Simulation summary

Calculations on Ga3Al3As5Sb (No. 156) ((0001)-plane biaxial strain: +1%) with GFN1-xTB (tight binding) yield a lowest Γ-point phonon frequency excluding acoustic modes (imaginary reported as negative) of 25.42 cm^-1.

Calculations on MnIn2O4 (No. 227) ((001)-plane biaxial strain: +1.5%) with PET-OMat-S (machine-learned potential) yield a lowest Γ-point phonon frequency excluding acoustic modes (imaginary reported as negative) of 76.25 cm^-1.

Calculations on cubic diamond (carbon) (uniaxial [001] strain of +1.6%) with RPBE yield a lowest Γ-point phonon frequency excluding acoustic modes (imaginary reported as negative) of 1254 cm^-1.

Calculations on GaAl2As3 (No. 156) with DFT-PBEsol yield a lowest Γ-point phonon frequency excluding acoustic modes (imaginary reported as negative) of 60.22 cm^-1, a lattice thermal conductivity at room temperature, averaged over x, y and z of 37.28 W m-1 K-1, a lattice thermal conductivity κ_⊥ (normal to c) at room temperature of 40.22 W m-1 K-1, a lattice thermal conductivity in the c direction at room temperature of 31.41 W m-1 K-1 and a mean κ_lat of the monoisotopic crystal at room temperature of 37.62 W m-1 K-1.

With DFT-PBEsol, we obtain for marcasite-type ruthenium diarsenide a lowest Γ-point phonon frequency excluding acoustic modes (imaginary reported as negative) of 128.6 cm^-1, a lattice thermal conductivity at room temperature, averaged over x, y and z of 35.60 W m-1 K-1 and a mean κ_lat of the monoisotopic crystal at room temperature of 37.98 W m-1 K-1. When it is measured, the thermal conductivity is 16 W/(m K) (polycrystal, 295 K, laser flash).

With PET-OMat-S (machine-learned potential), we obtain for antiperovskite Ti3InC (No. 221) a lowest Γ-point phonon frequency excluding acoustic modes (imaginary reported as negative) of 166.5 cm^-1.

With DFT-PBEsol, we obtain for laurite (ruthenium(IV) sulfide) (external pressure of 9 GPa) a lowest Γ-point phonon frequency excluding acoustic modes (imaginary reported as negative) of 187.5 cm^-1.

Calculations on PtGeO2 (No. 166) with DFT-PBEsol yield a lowest Γ-point phonon frequency excluding acoustic modes (imaginary reported as negative) of 86.00 cm^-1.

Calculations on InGaP2 (No. 156) with PET-MAD-S 1.6 (machine-learned potential) yield a lowest Γ-point phonon frequency excluding acoustic modes (imaginary reported as negative) of 66.22 cm^-1.

Calculations on HgF2 (Fm-3m) with DFT-PBE yield a lowest Γ-point phonon frequency excluding acoustic modes (imaginary reported as negative) of 171.6 cm^-1.

With PET-OMat-S (machine-learned potential), we obtain for ScY2GaN4 (No. 166) a lowest Γ-point phonon frequency excluding acoustic modes (imaginary reported as negative) of 60.65 cm^-1.

With DFT-PBEsol, we obtain for Ta2PtAl5 (P4/mmm) a lowest Γ-point phonon frequency excluding acoustic modes (imaginary reported as negative) of 66.86 cm^-1.

With MACE-MPA-0 (machine-learned potential), we obtain for AlB2-type NbB2 (P6/mmm) (+0.5% uniaxial strain along [0001]) a lowest Γ-point phonon frequency excluding acoustic modes (imaginary reported as negative) of 351.8 cm^-1.

With PET-OMAD-S (machine-learned potential), we obtain for γ-TiAl (P4/mmm) (+3% biaxial strain in the (001) plane) a lowest Γ-point phonon frequency excluding acoustic modes (imaginary reported as negative) of 278.8 cm^-1.

Calculations on tetragonal rutile tin(IV) oxide (initial symmetry Pnnm) with DFT-PBEsol yield a lowest Γ-point phonon frequency excluding acoustic modes (imaginary reported as negative) of 103.0 cm^-1, a lattice thermal conductivity at room temperature, averaged over x, y and z of 38.48 W m-1 K-1, a lattice thermal conductivity κ_⊥ (normal to c) at room temperature of 32.24 W m-1 K-1, a lattice thermal conductivity in the c direction at room temperature of 50.98 W m-1 K-1 and a mean κ_lat of the monoisotopic crystal at room temperature of 40.58 W m-1 K-1. Measurements on it find a thermal conductivity of 30.3 W/(m K) (ceramic, 311 K, 98% SnO2, bulk density 6.62 g/cm3), a thermal conductivity of 55 W/(m K) (rutile, in the basal plane) and a thermal conductivity of 51.4 W/(m K) (tetragonal, single crystal, along c, 298 K, laser flash).

Calculations on MgZnTe2 (No. 115) ((001)-plane biaxial strain: +1%) with DFT-PBEsol yield a lowest Γ-point phonon frequency excluding acoustic modes (imaginary reported as negative) of 55.30 cm^-1, a lattice thermal conductivity at room temperature, averaged over x, y and z of 9.340 W m-1 K-1, a lattice thermal conductivity κ_⊥ (normal to c) at room temperature of 9.986 W m-1 K-1, a lattice thermal conductivity in the c direction at room temperature of 8.048 W m-1 K-1 and a mean κ_lat of the monoisotopic crystal at room temperature of 9.646 W m-1 K-1.

Calculations on ZnSe (zinc monoselenide) ((001)-plane biaxial strain: +2.4%) with DFT-PBEsol yield a lowest Γ-point phonon frequency excluding acoustic modes (imaginary reported as negative) of 200.1 cm^-1, a lattice thermal conductivity at room temperature, averaged over x, y and z of 17.03 W m-1 K-1, a lattice thermal conductivity κ_⊥ (normal to c) at room temperature of 17.29 W m-1 K-1, a lattice thermal conductivity in the c direction at room temperature of 16.51 W m-1 K-1 and a mean κ_lat of the monoisotopic crystal at room temperature of 17.93 W m-1 K-1. Measurements on unstrained ZnSe (F-43m) find a thermal conductivity of 18 W/(m K) (polycrystal, CVD) and a thermal conductivity of 19 W/(m K) (300 K). Measurements on unstrained ZnSe (sphalerite, F-43m) find a thermal conductivity of 19 W/(m K).

With DFT-PBEsol, we obtain for cubic barium difluoride (No. 225) (uniaxial [001] strain of -2.4%) a lowest Γ-point phonon frequency excluding acoustic modes (imaginary reported as negative) of 186.4 cm^-1, a lattice thermal conductivity at room temperature, averaged over x, y and z of 7.570 W m-1 K-1, a lattice thermal conductivity κ_⊥ (normal to c) at room temperature of 7.641 W m-1 K-1, a lattice thermal conductivity in the c direction at room temperature of 7.427 W m-1 K-1 and a mean κ_lat of the monoisotopic crystal at room temperature of 7.591 W m-1 K-1. In the lab, unstrained BaF2 (Fm-3m) shows a thermal conductivity of 6.8 W/(m K) (300 K) and a thermal conductivity of 0.109 W/(cm K) (single crystal, 305 K). In the lab, unstrained BaF2 (fluorite, Fm-3m) shows a thermal conductivity of 12 W/(m K) (single crystal, 273 K).

With DFT-PBEsol, we obtain for HfPtSi (No. 216) a lowest Γ-point phonon frequency excluding acoustic modes (imaginary reported as negative) of 184.6 cm^-1, a lattice thermal conductivity at room temperature, averaged over x, y and z of 27.44 W m-1 K-1 and a mean κ_lat of the monoisotopic crystal at room temperature of 28.25 W m-1 K-1.

With PET-OMAD-S (machine-learned potential), we obtain for tetragonal titanium(II) hydride (under +2.25% shear between [001] and [110]) a lowest Γ-point phonon frequency excluding acoustic modes (imaginary reported as negative) of 1144 cm^-1.

Calculations on wurtzite cadmium monosulfide (No. 186) (external pressure of 1 GPa) with DFT-PBEsol yield a lowest Γ-point phonon frequency excluding acoustic modes (imaginary reported as negative) of 39.32 cm^-1, a lattice thermal conductivity at room temperature, averaged over x, y and z of 12.46 W m-1 K-1, a lattice thermal conductivity κ_⊥ (normal to c) at room temperature of 12.32 W m-1 K-1, a lattice thermal conductivity in the c direction at room temperature of 12.75 W m-1 K-1 and a mean κ_lat of the monoisotopic crystal at room temperature of 13.07 W m-1 K-1. As measured, CdS (P63mc) at ambient pressure has a thermal conductivity of 16 W/(m K) (300 K). As measured, CdS (greenockite, P63mc) at ambient pressure has a thermal conductivity of 14 W/(m K) (in the basal plane). As measured, CdS (wurtzite, P63mc) at ambient pressure has a thermal conductivity of 0.2 W/(cm K) (along c).

With PET-OMAD-S (machine-learned potential), we obtain for Zn3SeTe2 (P-3m1) a lowest Γ-point phonon frequency excluding acoustic modes (imaginary reported as negative) of -29.64 cm^-1.

Calculations on InAlN2 (No. 156) with DFT-PBE yield a lowest Γ-point phonon frequency excluding acoustic modes (imaginary reported as negative) of 144.3 cm^-1.

With PBEsol+D3, we obtain for Na3As-type trilithium phosphide ((0001)-plane biaxial strain: +1%) a lowest Γ-point phonon frequency excluding acoustic modes (imaginary reported as negative) of 125.3 cm^-1.

With DFT-PBE, we obtain for CdZn2Se2Te (P3m1) a lowest Γ-point phonon frequency excluding acoustic modes (imaginary reported as negative) of 34.71 cm^-1.

With DFT-PBEsol, we obtain for GeSi3 (No. 156) ((0001)-plane biaxial strain: -0.8%) a lowest Γ-point phonon frequency excluding acoustic modes (imaginary reported as negative) of 79.34 cm^-1, a lattice thermal conductivity at room temperature, averaged over x, y and z of 57.79 W m-1 K-1, a lattice thermal conductivity κ_⊥ (normal to c) at room temperature of 66.14 W m-1 K-1 and a mean κ_lat of the monoisotopic crystal at room temperature of 65.10 W m-1 K-1. As measured, Si0.75Ge0.25 (alloy, amorphous) has a thermal conductivity of 0.76 W/(m K) (298 K, cross-plane, sputtered film) and a thermal conductivity of 0.76 W/(m K) (298 K, sputtered film, out-of-plane).

Calculations on LaCd2Ge2 (P-3m1) with MACE-MPA-0 (machine-learned potential) yield a lowest Γ-point phonon frequency excluding acoustic modes (imaginary reported as negative) of 61.50 cm^-1.

Calculations on fluorite-type lutetium dihydride (No. 225) ((001)-plane biaxial strain: +1.5%) with DFT-PBEsol yield a lowest Γ-point phonon frequency excluding acoustic modes (imaginary reported as negative) of 974.0 cm^-1, a phonon contribution to the basal-plane electrical resistivity at room temperature of 12.08 μΩ cm, a phonon contribution to the c-axis resistivity at room temperature of 12.49 μΩ cm, an electron-phonon coupling strength λ of 0.275 and an electronic mean free path at room temperature of 11.47 nm. In experiments on unstrained LuH2 (cubic fluorite, Fm-3m), the resistivity is 9.3 μΩ cm (295 K, four-probe resistivity).

Calculations on TiTaAl2 (No. 47) with DFT-PBEsol yield a lowest Γ-point phonon frequency excluding acoustic modes (imaginary reported as negative) of 91.89 cm^-1, an electron-phonon coupling strength λ of 0.461 and an electronic mean free path at room temperature of 6.362 nm.

Calculations on HfSiC2 (P3m1) with PET-OMat-S (machine-learned potential) yield a lowest Γ-point phonon frequency excluding acoustic modes (imaginary reported as negative) of 150.5 cm^-1.

With DFT-r2SCAN, we obtain for Zr2TaHfN4 (No. 187) a lowest Γ-point phonon frequency excluding acoustic modes (imaginary reported as negative) of 85.86 cm^-1.

With PET-OMAD-S (machine-learned potential), we obtain for beta-elemental tin ((001)-plane biaxial strain: +1.6%) a lowest Γ-point phonon frequency excluding acoustic modes (imaginary reported as negative) of 38.51 cm^-1.